GGA-PBEsol run on ordered Mg0.5Cd0.5S [P-4m2] finished: lowest optical phonon at the zone centre (negative if imaginary) = 79.48 cm⁻¹, mean lattice thermal conductivity at 300 K = 10.89 W/(m K), lattice thermal conductivity across the c axis at 300 K = 11.92 W/(m K), lattice thermal conductivity along the c axis at 300 K = 8.841 W/(m K), mean lattice thermal conductivity at 300 K with a single isotope of each element = 11.21 W/(m K)
r²SCAN run on RbKH2 [R-3m] finished: density = 2.12 g/cm³, energy above competing phases = 4 meV/atom, cohesive energy = 1.84 eV/atom
r2SCAN+D3 run on LiCl·6H2O [Fmm2] finished: net moment = 0.00 μB/atom
rev-vdW-DF2 run on AlGaO3 [R3m], (0001) in-plane biaxial strain of +0.5% finished: strain normal to the (0001) plane = -1.470 %
GGA-PBEsol run on HgS (mercury sulfide) [Cmc21] finished: lattice constant a = 4.168 Å, lattice constant b = 7.214 Å, lattice constant c = 6.794 Å, density = 7.564 g/cm³, mean distance to the nearest neighbour = 2.547 Å, mean distance from Hg to its 4 nearest neighbours = 2.550 Å; vs experiment: HgS (phase not stated): density = 8.09 g/cm³
GGA-PBEsol run on 3R-silver indium oxide, (0001) in-plane biaxial strain of +3.6% finished: lattice constant a = 3.404 Å, lattice constant c = 18.43 Å, density = 6.861 g/cm³, mean distance to the nearest neighbour = 2.094 Å, shortest distance from Ag to its first shell of neighbours = 2.054 Å, longest distance from Ag to its first shell of neighbours = 2.054 Å; vs experiment: unstrained AgInO2 (R-3m): a = 3.277, c = 18.878 Å (diffraction)
r²SCAN run on Al2Ta [I4/mmm] finished: density of states within about 0.2 eV of the Fermi level = 0.621 states/eV per atom, mean Fermi velocity = 5.301 10⁵ m/s, Drude plasma energy (mean over directions) = 6.345 eV, Drude plasma energy (in the basal plane) = 6.123 eV, Drude plasma energy (along c) = 6.765 eV, resistivity times mean free path, ρλ (mean over directions) = 8.495 10⁻¹⁶ Ω m²
r²SCAN run on CsCl-type MoTa finished: phonon-limited resistivity at 300 K = 4.7 μΩ cm
HSE run on ordered K0.5Na0.5BO2 [C2] finished: volume = 13.0 Å³/atom
a learned potential, which relaxed it where DFT didn't run on Sc5S4 [P-3m1] finished: volume, as a learned potential alone relaxes it = 18.35 Å³ per atom, formation energy, as a learned potential alone relaxes it = -1.843 eV per atom, energy above rivals, as a learned potential alone relaxes it = 13 meV per atom
GGA-PBEsol run on Be2PdNi [P4/mmm] finished: energy of formation = -0.54 eV/atom
HSE run on ScAuBa2O4 [P4/mmm] finished: calculated least direct gap = 3.10 eV
PET-MAD-S 1.6 (machine-learned potential) run on SrCdSi [P-6m2] finished: elastic constant C44 = 24.00 GPa, Poisson's ratio (Hill average) = 0.221, longitudinal speed of sound in a polycrystal = 4.292 km/s, transverse speed of sound in a polycrystal = 2.570 km/s, elastic Debye temperature = 282.8 K
PET-OMat-S (machine-learned potential) run on NbP (niobium phosphide) [Cmcm] finished: volume = 15.5 Å³/atom
r2SCAN+rVV10 run on 1T-titanium disulfide [P-3m1] finished: net moment = 0.00 μB/atom
PBEsol on HSE06 bands+SOC run on GaAlP2 [P3m1] finished: electron mobility at 300 K (mean over directions) = 406.0 cm²/(V s), electron mobility at 300 K (in the basal plane) = 395.0 cm²/(V s), electron mobility at 300 K (along c) = 428.0 cm²/(V s), electron mobility at 300 K (in the strained plane, on average) = 395.0 cm²/(V s), electron mobility at 300 K (normal to the strained plane) = 428.0 cm²/(V s), hole mobility at 300 K (mean over directions) = 166.9 cm²/(V s)
r2SCAN+rVV10 run on K2PdF6 [P-3m1] finished: volume = 14.0 Å³/atom; vs experiment: volume = 14.68 Å³/atom (diffraction)
GGA-PBEsol run on Ti2WTa [F-43m] (remark: without LO-TO splitting) finished: top optical phonon = 217 cm-1
vdW-DF3-opt2 run on LiI·H2O [Pmm2] finished: volume = 15.6 Å³/atom
PET-OMAD-S (machine-learned potential) run on ZrSi2 [Cmcm] finished: volume = 16.3 Å³/atom; vs experiment: volume = 16.71 Å³/atom (diffraction)
r2SCAN+U run on CsMnF4 [P4/mbm] finished: density = 4.29 g/cm³
GGA-PBEsol run on Ru2CaP2 [I4/mmm] finished: phonon-limited resistivity at 300 K = 15.4 μΩ cm
PBE0 run on C11H9O10 [P-3] finished: energy of formation = -0.74 eV/atom
r2SCAN+rVV10 run on BiOHF2 [P21/m] finished: density = 7.31 g/cm³, cohesive energy = 3.89 eV/atom